DFT results

Experiment gives Pd (Fm-3m) a volume of 14.71 Å³/atom (diffraction). At the GFN1-xTB (tight binding) level, Pd (palladium) shows an average volume per atom of 15.8 Å³/atom.

According to r²SCAN, Al$_{9}$Ir$_{4}$Sc$_{11}$ (space group Cmmm, orthorhombic) has an average volume per atom of 18.7 Å³/atom.

When CdSeO3 (P21/c) is measured, the volume is 15.42 Å³/atom (298 K, diffraction). At the r²SCAN level, CdSeO$_{3}$ (cadmium selenite) (space group P2$_{1}$/c, monoclinic) shows an average volume per atom of 15.8 Å³/atom.

In experiments on C (Fd-3m), the volume is 5.67 Å³/atom (283 K, diffraction). At the r²SCAN level, C (space group Fd-3m) shows an average volume per atom of 5.6 Å³/atom.

According to PET-OMat-S (machine-learned potential), Al6PSb5 (space group Pmmm) (at 6 GPa) has an average volume per atom of 19.7 Å³/atom.

According to r²SCAN+rVV10, C$_{26}$H$_{20}$N$_{2}$O$_{8}$ (space group P-1, triclinic) has an average volume per atom of 9.3 Å³/atom.

At the r²SCAN+rVV10 level, AuCdCsTe$_{2}$ (space group Cmme, orthorhombic) shows an average volume per atom of 35.7 Å³/atom.

At the SCAN+rVV10 level, ZnIn2TiO6 (space group R3) (-3% uniaxial strain along [0001]) shows an average volume per atom of 11.2 Å³/atom.

Experiment gives Na2TeO4 (P21/c) a volume of 13.20 Å³/atom (diffraction). According to r²SCAN, Na$_{2}$TeO$_{4}$ (sodium tellurate(VI)) (space group P2$_{1}$/c, monoclinic) has an average volume per atom of 13.2 Å³/atom.

In experiments on unstrained C6H5I2N (P212121), the volume is 14.58 Å³/atom (200 K, diffraction). At the r²SCAN+D3(BJ)-ATM level, C$_{6}$H$_{5}$I$_{2}$N (space group P2$_{1}$2$_{1}$2$_{1}$, orthorhombic) (+1% biaxial strain parallel to (010)) shows an average volume per atom of 14.7 Å³/atom.

According to PBE0+SOC, Li2GaAlSe4 (space group I-42m) has an average volume per atom of 23.0 Å³/atom.

According to rigid-ion Morse (force field), BaSiO$_{3}$ (barium metasilicate) (space group P2$_{1}$2$_{1}$2$_{1}$, orthorhombic) has an average volume per atom of 16.5 Å³/atom.

At the r²SCAN level, Al$_{9}$S$_{16}$Zn$_{3}$ (space group R3m, rhombohedral) shows an average volume per atom of 18.0 Å³/atom.

According to r²SCAN+rVV10, CsLuSe$_{2}$TeZn (space group Cmcm, orthorhombic) has an average volume per atom of 31.8 Å³/atom.

At the r²SCAN level, Ba$_{3}$Ge$_{2}$ (space group P4/mbm, tetragonal) shows an average volume per atom of 37.0 Å³/atom.

At the PBEsol level, Hf$_{5}$Se$_{4}$ (space group I4/m, tetragonal) shows an average volume per atom of 20.5 Å³/atom.

At the r²SCAN level, AgLa$_{5}$ (space group Cm, monoclinic) shows an average volume per atom of 35.0 Å³/atom.

At the PET-OMAD-S (machine-learned potential) level, LaAg2 (space group I4/mmm) shows an average volume per atom of 23.0 Å³/atom.

According to r²SCAN, Ag$_{2}$Ca$_{2}$In (space group C2/c, monoclinic) has an average volume per atom of 25.1 Å³/atom.

At the r²SCAN+U level, Nd3FeO6 (space group Cmc21) shows an average volume per atom of 15.0 Å³/atom.

Experimentally, AsS2Tl (P21/c) has a volume of 25.76 Å³/atom (diffraction). At the revPBE+D3 level, lorandite (AsS$_{2}$Tl) shows an average volume per atom of 25.0 Å³/atom.

At the HSE12s level, CoIr$_{3}$ (space group Pm-3m, cubic) (remark: doubtful: a missing or small moment may come from starting with too little spin, or none) shows an average volume per atom of 13.0 Å³/atom.

According to r²SCAN, CaGeSrZn (space group F-43m, cubic) has an average volume per atom of 26.1 Å³/atom.

According to HISS, Nb$_{7}$Ru (space group I4/mmm, tetragonal) has an average volume per atom of 17.1 Å³/atom.

At the PBE+U level, Eu$_{9}$Si$_{6}$Sr (space group I4/m, tetragonal) shows an average volume per atom of 30.5 Å³/atom.

According to PBEsol, Pb2SnS3 (space group P21/m) has an average volume per atom of 25.0 Å³/atom.

Experiment gives Ni2VGa (Fm-3m) a volume of 12.23 Å³/atom (diffraction). At the r²SCAN level, Ni2VGa (space group Fm-3m) shows an average volume per atom of 11.8 Å³/atom.

According to r²SCAN, Bi$_{2}$CuO$_{7}$S (space group C2/c, monoclinic) has an average volume per atom of 13.7 Å³/atom.

At the r²SCAN level, Hf5Au3 (space group P4/mmm) shows an average volume per atom of 19.9 Å³/atom.

According to PBEsol, Ga$_{2}$HfN$_{4}$Zn (space group I-42m, tetragonal) has an average volume per atom of 12.3 Å³/atom.

According to PBEsol, RuTiCN (space group Amm2) has an average volume per atom of 9.6 Å³/atom.

According to r²SCAN+rVV10, Ni$_{4}$O$_{8}$SiSn (space group F-43m, cubic) has an average volume per atom of 10.1 Å³/atom.